r²SCAN run on barite (BaSO4) finished: quadrupole coupling size (S) = 1.39 MHz, highest NQR line (S) = 0.765 MHz; vs experiment: quadrupole coupling = 1.76 MHz (for S, for ³³S, by solid-state NMR)
r²SCAN run on Sc2PdIn (P4/mmm) finished: quadrupole coupling size (Pd) = 46.6 MHz, highest NQR line (Pd) = 14.0 MHz, field gradient Vzz (In) = 0.55 ×10²¹ V/m², field gradient's asymmetry (In) = 0.00, quadrupole coupling size (In) = 10.2 MHz, highest NQR line (In) = 1.70 MHz
r²SCAN run on LaPdGa3 (I4mm) finished: quadrupole coupling size (Pd) = 15.7 MHz, highest NQR line (Pd) = 4.70 MHz
r²SCAN run on RbGaMo2O8 (P-3m1) finished: quadrupole coupling size (Ga) = 1.71 MHz, highest NQR line (Ga) = 0.856 MHz, field gradient Vzz (Mo) = 2.38 ×10²¹ V/m², field gradient's asymmetry (Mo) = 0.00, quadrupole coupling size (Mo) = 1.27 MHz, highest NQR line (Mo) = 0.380 MHz
r²SCAN run on CaMg2ZnF8 (Cmmm) finished: quadrupole coupling size (Mg) = 5.65 MHz, highest NQR line (Mg) = 1.65 MHz, field gradient Vzz (Zn) = 1.37 ×10²¹ V/m², field gradient's asymmetry (Zn) = 0.38, quadrupole coupling size (Zn) = 4.05 MHz, highest NQR line (Zn) = 1.18 MHz
r²SCAN run on Hf2Rh3In (P4/mmm) finished: quadrupole coupling size (In) = 85.9 MHz, highest NQR line (In) = 14.3 MHz
r2SCAN+U run on Mn2InO5 (Cmcm) finished: quadrupole coupling size (In) = 63.6 MHz, highest NQR line (In) = 10.5 MHz
r²SCAN run on Ba2CuAu3Ge4 (P-4m2) finished: quadrupole coupling size (Cu) = 1.72 MHz, highest NQR line (Cu) = 0.858 MHz
r²SCAN run on antiperovskite Mn3ZnN finished: quadrupole coupling size (Zn) = 0.895 MHz, highest NQR line (Zn) = 0.269 MHz, field gradient Vzz (N) = 1.09 ×10²¹ V/m², field gradient's asymmetry (N) = 0.00, quadrupole coupling size (N) = 0.537 MHz, highest NQR line (N) = 0.403 MHz
r²SCAN run on TaCoNi2 (Pmmn) finished: quadrupole coupling size (Co) = 25.1 MHz, highest NQR line (Co) = 5.37 MHz, field gradient Vzz (Ni) = -1.01 ×10²¹ V/m², field gradient's asymmetry (Ni) = 0.78, quadrupole coupling size (Ni) = 3.97 MHz, highest NQR line (Ni) = 2.17 MHz
r²SCAN run on BaHf2N3 (Immm) finished: quadrupole coupling size (Hf) = 523 MHz, highest NQR line (Hf) = 112 MHz
r²SCAN run on BaCu2GeS4 (P3121) finished: quadrupole coupling size (Cu) = 10.3 MHz, highest NQR line (Cu) = 5.30 MHz, field gradient Vzz (Ge) = 1.90 ×10²¹ V/m², field gradient's asymmetry (Ge) = 0.56, quadrupole coupling size (Ge) = 9.00 MHz, highest NQR line (Ge) = 1.46 MHz